Calculated properties

## AgScCr₂O₈ (No. 119)
r²SCAN with spin–orbit coupling results
remark: The undoped crystal's own electrons and holes change the coefficient by 10 μV/K or more up to 10¹⁸ per cm³ at 600 K and up to 10¹⁹ at 900 K, and the second set's often at heavier doping and lower temperature too. Those values, of which some even have their sign reversed, hang on the gap, and on giving electrons and holes the same relaxation time. r2SCAN usually makes a gap too narrow. HSE06 gives these bands a gap of 1.73 eV
Seebeck coefficient Sa of the undoped material at 600 K: -384 μV K⁻¹
Seebeck coefficient Sa of the undoped material at 900 K: -325 μV K⁻¹
c-axis Seebeck coefficient αc (undoped, T = 600 K): -331 μV K⁻¹
c-axis Seebeck coefficient αc (undoped, T = 900 K): -287 μV K⁻¹

## Pb3(PO4)2 (C2/c)
DFT (r2SCAN) results
electric field gradient Vzz at P: -0.84 ×10²¹ V/m²
EFG asymmetry (P): 0.35

## MgSe (magnesium selenide) (No. 160), under uniaxial strain of +0.8% in the [11̄00] direction
DFT (r2SCAN) results
softest optical mode frequency at q = 0 (negative if unstable): 52.83 cm⁻¹
average κL at 300 K: 20.63 W/(m·K)
basal-plane (⊥ c) lattice thermal conductivity at T = 300 K: 21.23 W/(m·K)
c-axis κ_lat at 300 K: 19.44 W/(m·K)
directionally averaged lattice thermal conductivity at 300 K without isotope scattering: 22.80 W/(m·K)

## ZrIr₂ (No. 141)
DFT (r2SCAN) results
Zr 4d projected DOS at the Fermi level (states/eV per Zr atom): 0.35
Ir 5d projected DOS at the Fermi level (states/eV per Ir atom): 0.47

## Rb₂MnI₆ (No. 225)
r²SCAN+U+rVV10 results
CIELAB lightness L*: 33
redness (a*): -4
CIELAB b* (+ yellow, − blue): -10
C*: 11

## amorphous Ti88Hf12 oxide
r²SCAN+rVV10 results
remark: a learned potential made the glass; this method failed its lab check; its conductivities tend to be low
600 K thermal conductivity by the Allen-Feldman (AF) method: 1.34 W/(m·K)

## NiSiF6·6H2O (R-3)
r²SCAN+U+rVV10 shifted to the HSE06 gap results
zero-frequency electronic refractive index: 1.43
high-frequency relative permittivity: 2.04
n(589 nm): 1.44
long-wavelength birefringence: 0.013
double refraction for 589 nm light: 0.013
Abbe value: 96
observed: refractive index = 1.395 (single crystal, at 486 nm, in the basal plane)

## Sc₄Bi₂N (No. 139)
DFT (r2SCAN) results
number of 2p electrons per nitrogen atom in filled states: 4.2
EF-referenced center of mass of the occupied N 2p partial DOS: -4.79 eV

## BaPu2F8 (P-1)
DFT (r2SCAN) results
electron DOS mass mde: 20 m0
electron effective density of states (Nc) at 300 K: 2.2e+21 per cm³
CB1–CB2 separation within the CBM spin channel: 0.02 eV
hole DOS mass mdh: 36 m0
300 K effective density of valence-band states NV: 5.5e+21 per cm³
ΔE to next VB (same spin): 0.00 eV

## ordered ScIn₀.₅Al₀.₅ (No. 65)
DFT (r2SCAN) results
magnetization M: 0.00 μ_B/atom

## Na₄Sc₃TcO₈ (No. 166)
DFT (r2SCAN) results
ΔE to next VB (same spin): 0.71 eV

## LiCuMn₂O₆ (No. 8)
r²SCAN+U results
modulus of the copper nuclear quadrupole coupling e²Qq/h: 79.0 MHz
highest ν_NQR(Cu): 40.0 MHz

## bilayer with PtSTe on top of phosphorene
HSE06 with r²SCAN's spin-orbit shift results
theoretical bandgap of the bottom layer: 1.554 eV
theoretical bandgap of the top layer: 1.230 eV

## Ti₄ZnN₂ (No. 63)
DFT (r2SCAN) results
bulk modulus B: 193 GPa

## YGa3 (Pm-3m)
DFT (r2SCAN) results
volume: 19.1 Å³/atom

## LaPdIn₅(100) slab (No. 123), half a plane of In termination above LaPdIn₂
DFT (r2SCAN) results
mean in-plane tensile surface stress: 0.8 N/m

## SrCoO₃ (strontium cobaltate) (No. 166)
DFT (r2SCAN) results
average on-site plus induced spin moment μs per Co: 2.92 Bohr magnetons

## PtS (platinous sulfide) (No. 84), -1.5% biaxial strain parallel to (001)
DFT (r2SCAN) results
softest optical mode frequency at q = 0 (negative if unstable): 80.38 cm⁻¹

## Ba₆Ge₅N₂ (No. 59)
DFT (r2SCAN) results
elastic stiffness constant C11: 78.1 GPa
elastic stiffness constant C12: 16.9 GPa
elastic stiffness constant C13: 21.9 GPa
elastic stiffness constant C22: 79.6 GPa
elastic stiffness constant C23: 26.6 GPa
elastic stiffness constant C33: 66.7 GPa

## K₂AgSbS₄ (No. 34), S interstitial
hybrid DFT (HSE06) results
E(1+/0) - E_VBM: 0.16 eV
E_CBM - E(1+/0): 2.04 eV

## PrCr2Al20 (Fd-3m)
DFT (r2SCAN) results
volume: 16.3 Å³/atom
observed: volume = 16.61 Å³/atom (298 K, diffraction)

## RaEuZr2O6 (P4/mmm)
r²SCAN shifted to the HSE06 gap results
refractive index perpendicular to the c axis at 589 nm: 2.15
RI at 589 nm (along c): 2.13

## GaAl₂VO₆ (No. 146), at 300 kelvin
r²SCAN+U results
third-order anharmonic force in classically sampled thermal configurations as a percent of the harmonic force: 12
percent of heat-carrying phonon scattering due to four-phonon processes: 3
Wigner coherence term as a percentage of total κL: 4

## TaRh₂Au (No. 123)
DFT (r2SCAN) results
Ta 5d projected DOS at the Fermi level (states/eV per Ta atom): 0.20
Rh 4d projected DOS at the Fermi level (states/eV per Rh atom): 0.079
Au 5d projected DOS at the Fermi level (states/eV per Au atom): 0.031

## InBr₃ (indium tribromide) (No. 148), Br-site Se
r²SCAN+rVV10 with HSE06 band edges results
E(3+/1+) - E_VBM: 0.61 eV
E_CBM - E(3+/1+): 3.20 eV
E(1+/0) - E_VBM: 1.21 eV
E_CBM - E(1+/0): 2.59 eV
E(0/1-) - E_VBM: 2.06 eV
E_CBM - E(0/1-): 1.75 eV

## Zn2TiO4 (Imma)
DFT (r2SCAN) results
remark: has imaginary modes; without LO-TO splitting
highest optical phonon frequency at Γ: 688 cm⁻¹
observed: Zn2TiO4 (alloy, Fd-3m): highest zone-centre phonon = 721 cm⁻¹ (295 K, polarized Raman)

## La₄IrPtAg₂ (No. 10)
DFT (r2SCAN) results
avg. Bader charge (La): 1.45 e
avg. Bader charge (Ir): -1.92 e
avg. Bader charge (Pt): -1.76 e
avg. Bader charge (Ag): -1.05 e

## (NH4)2SO4 (Pnma)
r²SCAN+rVV10 results
c-axis hole mass mh,c: 26 m0
effective mass of holes in the a direction: 26 m0
mh* (∥ b): 32 m0

## Y4Co3Ni (Pmm2)
DFT (r2SCAN) results
elastic stiffness constant C11: 113 GPa
elastic stiffness constant C12: 52.7 GPa
elastic stiffness constant C13: 57.0 GPa
elastic stiffness constant C22: 113 GPa
elastic stiffness constant C23: 58.7 GPa
elastic stiffness constant C33: 76.3 GPa

## C₁₀H₁₆CuIN₄S₂ (No. 15)
r²SCAN with spin–orbit coupling results
valence-band spin splitting: 0.00 meV
spin-splitting parameter α of the valence band: 0.00 eV Å
spin splitting ΔCB: 0.00 meV
conduction-band spin-splitting coefficient α: 0.00 eV Å

## Hf₄BN₃ (No. 221)
DFT (r2SCAN) results
Hf 5d projected DOS at the Fermi level (states/eV per Hf atom): 0.35
B 2p projected DOS at the Fermi level (states/eV per B atom): 0.29
N 2p projected DOS at the Fermi level (states/eV per N atom): 0.091

## C₁₀H₈Cl₄O₆Pb (No. 15)
r²SCAN+rVV10 results
E_hull: 291 meV atom⁻¹
E_coh: 4.70 eV/atom
density: 2.40 g/cc
DFT+SOC formation energy: -0.510 eV/atom